At the DFT-r2SCAN level, triclinic Cu₃MoO₆ (P1, #1) shows a computed band gap of 0.73 eV. According to DFT-HSE06, orthorhombic CsAgBr₂ (Cmcm, #63) has a computed band gap of 3.33 eV. According to DD-RSH-CAM with spin-orbit coupling, rhombohedral K₅AgP₂ (R-3m, #166) has a computed band gap of 2.14 eV. According to DFT-HSE06, triclinic Hg₃Sb₂O₂F₈ (P-1, #2) has a computed band gap of 1.85 eV. At the r²SCAN+rVV10 level, trigonal Ca₂Tl₂N (P-3m1, #164) shows a computed band gap of 0.00 eV. According to DFT-HSE06, monoclinic CuNiO₂ (C2/m, #12) has a computed band gap of 3.10 eV. As measured, CuNiO2 (phase not stated) has a band gap of 2.4 eV (sol-gel film on p-Si). According to PBE0, trigonal CdHgS₂ (P3m1, #156) has a computed band gap of 1.93 eV. According to DFT-PBE, trigonal Ba₂CuS (P-3m1, #164) has a computed band gap of 0.00 eV. At the DFT-HSE06 level, monoclinic Cu₂CoRhO₄ (C2/m, #12) shows a computed band gap of 2.21 eV. At the DFT-HSE06 level, YbB2S4 (I422) shows a computed band gap of 1.98 eV. At the PBE0 level, c-boron monophosphide ([111] axis strained uniaxially by -1.2%) shows a computed band gap of 2.73 eV. When unstrained BP (F-43m) is measured, the band gap is 2.0 eV (300 K). According to HSE06@PBE, Mg3B2Se6 (Pnnm) has a computed band gap of 2.24 eV. At the DFT-HSE06 level, tetragonal K₂NiH₄ (I4/mmm, #139) shows a computed band gap of 3.08 eV. At the DFT-PBE level, trigonal HfWTiC₃ (P3m1, #156) shows a computed band gap of 0.00 eV. At the DFT-PBEsol level, the (11-20) surface of ZrBeSi (P63/mmc) (9.3 Å film) shows a computed band gap of 0.00 eV. At the DFT-HSE06 level, monoclinic CsNaP₂S₆ (C2, #5) shows a computed band gap of 3.74 eV. According to DFT-PBEsol, trigonal strontium disilicide (P-3m1, #164) has a computed band gap of 0.00 eV. In the lab, SrSi2 (P4332) shows a band gap of 0.04 eV (polycrystal, electrical transport). According to r²SCAN+rVV10, trigonal In₃GaSe₃S (P3m1, #156) (at 1 GPa) has a computed band gap of 0.93 eV. At the PBE+U level, rhombohedral PbFe₂TiO₆ (R3, #146) (under biaxial strain of +1% in the (0001) plane, other dimensions fixed) shows a computed band gap of 1.57 eV. At the HSE06@PBE level, a (110) slab of indium monoarsenide (approximately 9 Å thick) shows a computed band gap of 1.37 eV. According to DFT-HSE06, tetragonal PbLu₃V₄O₁₆ (I-4, #82) has a computed band gap of 1.57 eV. At the PW91 level, an isolated sheet of rhombohedral In₂TeSe (R3m, #160) (2L) shows a computed band gap of 0.79 eV. According to GLLB-SC, cubic rubidium hexabromotellurate(IV) has a computed band gap of 3.32 eV. Experiment gives it an optical gap of 2.07 eV (powder, UV-visible absorption edge). According to GW (G₀W₀@PBEsol), trigonal ScInN₂ (P3m1, #156) has a computed band gap of 2.16 eV.